At the PET-OMat-S+D3(BJ) (machine-learned potential) level, CdZn₃SeSTe₂ in P3m1, no. 156 (3 + 3 superlattice) shows a ΔHf of -0.47 eV atom⁻¹.
At the optB86b-vdW level, RuTe2 in Pa-3 shows a ΔHf of -0.31 eV atom⁻¹. In the lab, it shows a formation enthalpy of -121.1 kJ/mol (powder, 298.15 K, Knudsen effusion mass spectrometry at 860-1030 K).
At the r2SCAN+D4 level, TaSeS in P3m1, no. 156 shows a ΔHf of -1.08 eV atom⁻¹.
According to GGA-PBE, CaYMnH₆ (calcium yttrium manganese hydride) in F4̄3m, no. 216 has a ΔHf of -0.54 eV atom⁻¹.
According to TPSS, ScTi₂N₃ (scandium titanium nitride) in Immm, no. 71 (remark: doubtful: it includes the strain energy of another functional's geometry) has a ΔHf of -1.86 eV atom⁻¹.
At the r²SCAN level, the Li-Zn-In compound LiZnIn in P6̄m2, no. 187 shows a ΔHf of -0.20 eV atom⁻¹.
According to r²SCAN, Sc4Rh7Ge6 in Im-3m has a ΔHf of -0.98 eV atom⁻¹.
At the r²SCAN level, CsSi2P3 in P-4m2 shows a ΔHf of -0.27 eV atom⁻¹.
According to r2SCAN+rVV10, K₂SrAu₃Sb₃ (potassium strontium gold antimonide) in P6₃/mcm, no. 193 has a ΔHf of -0.60 eV atom⁻¹.
According to r2SCAN+rVV10, Mg2ZnAs2 in I-42d has a ΔHf of -0.56 eV atom⁻¹.
According to r²SCAN, ThRh₂Ge₂ (thorium rhodium germanide) in I4/mmm, no. 139 has a ΔHf of -0.92 eV atom⁻¹.
At the MACE-MPA-0 (machine-learned potential) level, TaNbSi (tantalum niobium silicide) in P3m1, no. 156 shows a ΔHf of -0.02 eV atom⁻¹.
At the r²SCAN level, TlCo2RuO6 in P312 shows a ΔHf of -1.15 eV atom⁻¹.
According to GGA-PBE, CsLiH₂ (cesium lithium hydride) in P4/nmm, no. 129 has a ΔHf of -0.24 eV atom⁻¹.
At the r²SCAN level, Na₃FeAgH₆ (sodium iron silver hydride) in R3̄m, no. 166 shows a ΔHf of -0.12 eV atom⁻¹.
According to DFT-LDA, Ni₃C (trinickel carbide) in P6₃22, no. 182 (remark: doubtful: it includes the strain energy of another functional's geometry) has a ΔHf of 0.01 eV atom⁻¹. In the lab, Ni3C (R-3c) shows a formation enthalpy of 38.49 kJ/mol, or 0.09974 eV/atom (298 K).
According to r²SCAN, MgMnPd₂Te₂ (magnesium manganese palladium telluride) in P4̄m2, no. 115 has a ΔHf of -0.60 eV atom⁻¹.
At the r²SCAN level, GdOs₂Si₂ (gadolinium osmium silicide) in I4/mmm, no. 139 shows a ΔHf of -0.76 eV atom⁻¹.
At the r2SCAN+rVV10 level, Cs₃In₂Br₉ (cesium indium bromide) in P6₃/mmc, no. 194 shows a ΔHf of -1.54 eV atom⁻¹.
According to GGA-PBEsol, YC₆ (yttrium carbide) in Pm3̄m, no. 221 has a ΔHf of 2.01 eV atom⁻¹.
At the rSCAN level, BAlNP in Pmm2, no. 25 shows a ΔHf of -0.43 eV atom⁻¹.
At the GGA-PBE level, Li4BO2I3 in C2 shows a ΔHf of -1.65 eV atom⁻¹.
At the PET-OMAD-S (machine-learned potential) level, B2 SbIn shows a ΔHf of 0.09 eV atom⁻¹. Experimentally, SbIn (cubic, F-43m) has a formation enthalpy of -30.5 kJ/mol, or -0.158 eV/atom (298 K).
According to r2SCAN+rVV10, KTlWO₄ (potassium thallium tungsten oxide) in P2₁2₁2₁, no. 19 has a ΔHf of -2.08 eV atom⁻¹.
According to GGA-PBE, antiferrodistortive strontium titanium trioxide has a ΔHf of -3.14 eV atom⁻¹. In the lab, SrTiO3 (perovskite, Pm-3m) shows a formation enthalpy of -397 kcal/mol, or -3.44 eV/atom (298 K).
At the MACE-MPA-0 (machine-learned potential) level, Tl3AsSeS2 in Cm shows a ΔHf of -0.32 eV atom⁻¹.
According to r²SCAN, Mg₂InB₃ (magnesium indium boride) in P3̄m1, no. 164 has a ΔHf of -0.14 eV atom⁻¹.
At the PW91 level, HfRuN2 in P-6m2 shows a ΔHf of -0.23 eV atom⁻¹.
According to r²SCAN, the Ti-Rh-Au compound TiRhAu₂ in Pmmn, no. 59 has a ΔHf of -0.45 eV atom⁻¹.
At the GGA-PBE level, the Mg-In-Ga compound Mg₂In₅Ga in P4/mmm, no. 123 shows a ΔHf of -0.05 eV atom⁻¹.
According to r²SCAN, Fe₂RuH₆ (iron ruthenium hydride) in I4/mmm, no. 139 has a ΔHf of 0.16 eV atom⁻¹.
At the r2SCAN+rVV10 level, RaCd₂P₂ (radium cadmium phosphide) in I4/mmm, no. 139 shows a ΔHf of -0.65 eV atom⁻¹.